{"formula": "Cs3YU2Se6", "sg": "C2/m", "xc": "r2SCAN+rVV10", "effective mass of holes in the b direction [m_e]": 12, "hole effective mass at 4 degrees from the crystallographic a direction [m_e]": 27}
{"formula": "trigonal TaOsAgO₆", "sg": "P312", "xc": "PET-OMat-S (machine-learned potential)", "volume [Å³ per atom]": 13.2}
{"formula": "orthorhombic Ba₂TmCu₃O₇", "sg": "Pmmm", "xc": "r²SCAN", "remark": "4f moments left out", "logarithmic derivative of the magnetic moment with respect to volume": 0.06, "hydrostatic bulk modulus [GPa]": 120}
{"formula": "orthorhombic RbCaCdF₆", "sg": "Imma", "xc": "r²SCAN", "distance to the convex hull [meV atom⁻¹]": 85, "atomization energy per atom [eV/atom]": 3.87, "mass density [g/cm³]": 3.85}
{"formula": "monoclinic CrWP₈", "sg": "C2", "xc": "PBEsol+DMFT", "maximum PM-phase persistent d-shell moment [μ_B]": 0.086, "largest instantaneous d-shell magnetic moment [μ_B]": 1.826, "mass enhancement factor": 1.083}
{"formula": "Hf2SiC", "sg": "P63/mmc", "case": "on the lattice of Hf2SiN", "xc": "r²SCAN", "remark": "without LO-TO splitting", "top zone-centre optical mode [cm⁻¹]": 613}
{"formula": "glassy 17.4Y2O3–34.9ZrO2–16.8La2O3–30.9HfO2 (mol%)", "xc": "r2SCAN with HSE06's shift", "remark": "a learned potential made the glass", "calculated E_Tauc [eV]": 5.235, "index of refraction at 633 nm": 2.060}
{"formula": "BaAg10Zn2", "sg": "Fmmm", "xc": "r²SCAN", "bulk modulus B_0 [GPa]": 77}
{"formula": "monoclinic B₅P₂AsBi₂", "sg": "C2", "xc": "PBE0", "calculated minimum direct energy gap [eV]": 2.837}
{"formula": "rhombohedral CuTaO₃", "sg": "R3̄", "xc": "r2SCAN + spin-orbit coupling", "spin splitting ΔE_VB [meV]": 0.00, "linear spin-splitting coefficient for holes [eV Å]": 0.00, "conduction-band spin splitting [meV]": 0.00, "conduction band spin splitting parameter α_c [eV Å]": 0.00}
{"formula": "monoclinic NaUVO₅", "sg": "C2/c", "xc": "r2SCAN+U", "Na-site V_zz [×10²¹ V/m²]": 1.41, "EFG asymmetry parameter η at the Na site": 0.51, "Na quadrupolar coupling magnitude [MHz]": 3.54, "highest ν_NQR(Na) [MHz]": 1.85, "V-site V_zz [×10²¹ V/m²]": -5.08, "EFG asymmetry parameter η at the V site": 0.11}
{"formula": "orthorhombic TaCu₂", "sg": "Fmmm", "xc": "MACE-MPA-0 (machine-learned potential)", "isotropic shear modulus μ (Hill approximation) [GPa]": 56.55, "isotropic Young's modulus in the Voigt–Reuss–Hill (VRH) scheme [GPa]": 150.9, "highest zone-center phonon frequency of the computed cell [cm⁻¹]": 195.2, "VRH Poisson's ratio": 0.334, "v_L (polycrystal) [km s⁻¹]": 4.324, "speed of sound (shear waves, polycrystal) [km s⁻¹]": 2.159}
{"formula": "monoclinic ordered BaIn₀.₅Ga₁.₅", "sg": "Cm", "xc": "r²SCAN", "shortest Ga–Ga bond length [Å]": 2.73, "minimum In–Ga interatomic distance [Å]": 2.92, "minimum Ba–Ga interatomic distance [Å]": 3.34, "minimum Ba–In interatomic distance [Å]": 3.37}
{"formula": "tetragonal Ir₂TaAl", "sg": "I4/mmm", "xc": "r²SCAN", "remark": "metallic, and in good metals electrons carry most of the heat", "K/μ": 2.51, "longitudinal sound velocity [km s⁻¹]": 5.06, "transverse speed of sound [km s⁻¹]": 2.58, "Debye-averaged speed of sound [km s⁻¹]": 2.89, "Debye characteristic temperature [K]": 350, "κ_L,min [W m-1 K-1]": 0.94}
{"formula": "La2OsCuSi4", "sg": "Amm2", "xc": "GGA-PBEsol", "mass density [g/cm³]": 7.241, "mean nearest-neighbour distance [Å]": 2.576, "a-axis length [Å]": 4.099, "cell parameter along the b axis [Å]": 4.181, "length of lattice vector c [Å]": 17.23, "mean Cu-site bond distance (CN = 4) [Å]": 2.394}
{"formula": "(112)-oriented tetragonal PrHfPd₆ surface", "sg": "P4/mmm", "xc": "r²SCAN", "workfunction [eV]": 4.15}
{"formula": "cubic Hf₃ZrBN₃", "sg": "Pm3̄m", "xc": "r²SCAN", "CIELAB lightness": 74, "CIELAB a* (+ red, − green)": 4, "CIELAB b*": 14, "C* value in CIELAB color space": 15}
{"formula": "(011̄5)-oriented rhombohedral ordered Hg₀.₅Cd₀.₅Te surface", "sg": "R3m", "xc": "r²SCAN", "remark": "may be polar", "specific surface energy [J/m²]": 0.28}
{"formula": "monoclinic ordered Ti₀.₅Zr₀.₅O₂", "sg": "C2/m", "xc": "HSE06", "calculated minimum direct energy gap [eV]": 4.977, "median optical excitation energy [eV]": 8.813, "observed": "Ti0.5Zr0.5O2 (alloy, Pbcn): band gap = 3.65 eV (diffuse reflectance at room temperature)"}
{"formula": "rhombohedral Li₂NaInCl₆", "sg": "R3", "case": "using the Li₂AgInCl₆ cell parameters", "xc": "HSE06", "calculated band gap [eV]": 5.14}
{"formula": "α-PbO", "sg": "P4/nmm", "case": "point defect Liᵢ, at the defect's most favorable μ limit", "xc": "r2SCAN+rVV10 with HSE06 band edges", "formation energy (charge +1, Fermi level at VBM) [eV]": 0.10, "formation energy (charge 0, Fermi level at VBM) [eV]": 1.98}
{"formula": "Nb2Ni2Al", "sg": "Cmmm", "xc": "r²SCAN", "real part of the relative permittivity at 633 nm": 3.8, "optical dielectric constant (imaginary part, 633 nm)": 27}
{"formula": "orthorhombic FrSiH₃", "sg": "Pnma", "xc": "r2SCAN + spin-orbit coupling", "spin splitting ΔE_VB [meV]": 0.00, "linear spin-splitting coefficient for holes [eV Å]": 0.00, "conduction-band spin splitting [meV]": 0.00, "conduction band spin splitting parameter α_c [eV Å]": 0.00}
{"formula": "RhTe₂–single-layer PtTe₂ interface", "xc": "r2SCAN+rVV10", "unrelaxed work of separation W_sep [J/m²]": 0.553, "height of the monolayer above the substrate surface [Å]": 2.94, "contact work function [eV]": 5.18, "vacuum level with the sheet relative to that without it [eV]": -0.486}
{"formula": "Mo2Te3Se", "sg": "P3m1", "case": "at 600 K", "xc": "r2SCAN+rVV10", "κ_ph ∥ a [W m-1 K-1]": 14, "b-axis lattice thermal conductivity [W m-1 K-1]": 14, "κ_L along c [W m-1 K-1]": 0.81}
{"formula": "triclinic MgAlGaS₂Se₂", "sg": "P1", "xc": "mBJ", "electron effective mass m* [m_e]": 0.35}
{"formula": "trigonal Cs₂LiRuCl₆", "sg": "P3̄m1", "xc": "r2SCAN+rVV10", "magnetization M [Bohr magnetons per atom]": 0.00}
{"formula": "monoclinic Zr₂IrZn", "sg": "P2₁/m", "xc": "r²SCAN", "bulk modulus B_0 [GPa]": 136}
{"formula": "monoclinic AgAlGeSe₂S₂", "sg": "C2", "xc": "HSE06", "electron effective mass m* [m_e]": 0.25}
{"formula": "Cd6SeS3Te2", "sg": "C2", "xc": "GGA-PBEsol", "formation energy from the elements [eV/atom]": -0.52}
{"formula": "tetragonal Ni₂PdAl", "sg": "P4/mmm", "case": "using the PdPt₂Al cell parameters", "xc": "WC", "magnetization M [Bohr magnetons per atom]": 0.17}
{"formula": "tetragonal Ag₄InSn₂Sb", "sg": "I4/mmm", "xc": "r²SCAN", "near-Fermi-level density of states (DOS, window half-width ≈ 0.2 eV) [states/eV per atom]": 0.459}